Simulation summary

r²SCAN+rVV10 gives monoclinic LiTl2GaI4 (P2/m) a quadrupole coupling size (Ga) of 1.86 MHz and a highest NQR line (Ga) of 1.01 MHz.

DFT (r2SCAN) gives the 119Sn Mössbauer spectrum of trigonal Sc3ZrSn2C2 (P3m1) a mean isomer shift against CaSnO3 or SnO2 of 2.19 mm/s.

DFT (r2SCAN) predicts that SmRu2Ge2 (I4/mmm) has a volume of 18.0 Å³/atom. In experiments on SmRu2Ge2 (I4/mmm), the volume is 17.88 Å³/atom (diffraction).

DFT (r2SCAN) gives Sr3IrAu (C2/m) an energy of formation of -0.43 eV/atom.

hybrid DFT (HSE06) predicts that a Si vacancy defect in triclinic Ag10Si3S11 (P-1) has a transition level above valence band (+2/0) of 0.51 eV, a transition level below conduction band (+2/0) of 1.50 eV, a transition level above valence band (-3/-4) of 1.46 eV and a transition level below conduction band (-3/-4) of 0.55 eV.

hybrid DFT (HSE06) gives amorphous silicon aluminum oxynitride (Si0.59Al0.41O1.261N0.356) (remark: a learned potential made the glass) a theoretical gap with tail states of 4.707 eV.

r²SCAN+rVV10 with HSE06 band edges gives P63/mmc Mg(10-11) on C2/c Y2SiO5(10-1) (remark: this method failed a lab check: a barrier's change between two metals on one substrate) an electron barrier of 1.27 eV and a hole barrier of 5.29 eV.

DFT (r2SCAN) gives YFeCuSi2 (I-4m2) a shear modulus of 80.3 GPa, a Young's modulus of 198 GPa, a Poisson ratio of 0.23, a density of 5.64 g/cm³, a hydrostatic bulk modulus of 123 GPa and a universal anisotropy index of 0.13.